AgCrS2 (space group R3m)
functional: DFT-r2SCAN
remark: has imaginary modes
most imaginary phonon frequency: -13 cm-1
highest phonon frequency: 390 cm-1
highest longitudinal phonon frequency at gamma: 388 cm-1

BaIrIn (space group C2/m)
functional: DFT-r2SCAN
remark: metallic, and in good metals electrons carry most of the heat
bulk over shear modulus: 1.99
longitudinal sound speed: 2.91 km/s
transverse sound speed: 1.60 km/s
mean sound speed: 1.78 km/s
Debye temperature: 173 K
minimum lattice thermal conductivity: 0.36 W/(m K)

monoclinic double perovskite Sr2CaMoO6, oxygen vacancy (V_O), at (0.36, 0.23, 0.05), Wyckoff 4e, for the growth condition that minimizes the defect's E_f
functional: r²SCAN with HSE06 band edges
remark: further charges may be stable
formation energy with Fermi level at valence band top (charge +2): -5.33 eV
formation energy with Fermi level at valence band top (charge +1): -2.68 eV

tetragonal strontium titanate, migration of the cobalt interstitial, doubly positive, unpaired electrons: 1
functional: RPA+ on r²SCAN's orbitals
remark: The search reached its limit of time before it had tried every likely hop, so a lower path is likelier than usual; If the spin changes on the way, to 3 unpaired electrons, the barrier in r2SCAN could be as low as 1.56 eV; If the spin changes on the way, to 3 unpaired electrons, the barrier in HSE06 could be as low as 1.48 eV; this method missed its lab check
migration barrier (in all three dimensions): 1.86 eV

W3MoTe2Se6 (space group P3m1)
functional: r²SCAN+rVV10
distance to the next valence band: 0.56 eV

AgAsSe (space group Pnma, no. 62)
functional: r²SCAN+rVV10
resistivity times mean free path along worst axis: 539 ×10⁻¹⁶ Ω m²

RhGa5 (space group I4/mcm, no. 140)
functional: DFT-r2SCAN
electrons per atom (filled shells, Rh 4d): 8.3
band centre from the Fermi level (filled shells, Rh 4d): -3.15 eV
electrons per atom (filled shells, Ga 4s): 1.1
band centre from the Fermi level (filled shells, Ga 4s): -6.17 eV
electrons per atom (filled shells, Ga 4p): 1.9
band centre from the Fermi level (filled shells, Ga 4p): -3.99 eV

Pd5Se4 (space group P2_1/c, no. 14)
functional: DFT-r2SCAN
density: 8.27 g/cm³
energy above competing phases: 32 meV/atom
states at Fermi level: 0.40 per eV per atom

K2Cu3Ge5O14 (space group P-1, no. 2)
functional: r²SCAN shifted to the HSE06 gap
onset of direct absorption at 1 per μm: 3.76 eV
calculated onset above band gap: 0.01 eV
onset of direct absorption at 10 per μm: 4.09 eV
direct absorption at 589 nm: 0.00 per μm
efficiency of an ideal solar cell 0.5 μm thick by direct absorption: 0.4 %

Ba4As2I (space group R-3m, no. 166)
functional: r²SCAN+rVV10
barrier to sliding: 2.18 meV/Å²
barrier to sliding, at the harder gap if there are two: 2.18 meV/Å²

FePt(101) [P4/mmm]/Te2SO7(110) [Pmn2_1]
functional: r²SCAN+rVV10
shortest distance across: 1.84 Å
interface dipole: -0.97 eV

YCu (space group Cmcm, no. 63)
functional: DFT-HSE06
energy of formation: -0.25 eV/atom
expt.: YCu (Pm-3m): formation enthalpy = -39 kJ/mol

(10-10)-oriented La4Ge3S12 surface (space group R3c, no. 161), terminated by Ge over LaS, from the bulk band edges
functional: DFT-r2SCAN
surface ionization energy: 5.44 eV

La2CuGa (space group P4/mmm, no. 123)
functional: DFT-r2SCAN
unscreened plasma energy of free electrons: 4.15 eV
least unscreened plasma energy over polarisations: 4.00 eV
lowest plasmon: 11.63 eV
plasmonic quality −ε1/ε2 at 633 nm: 0.18
sunlight absorbed by an opaque piece: 38 %
daylight through a 10 nm film: 22 %

SrMg2FeH8 (space group P-3m1), at 300 K
functional: DFT-r2SCAN
cubic forces at classical thermal displacements percent of harmonic: 19
four phonon percent of heat carrying phonons scattering: 8
tunnelling percent of conductivity: 3

m-hafnium oxide, defect pair of a lutetium-for-hafnium substitution and a lutetium-for-hafnium substitution (Lu_Hf–Lu_Hf)
functional: DFT-r2SCAN
lowest energy found relative to the nearest pair (charge -2, 4.54 Å apart): -0.06 eV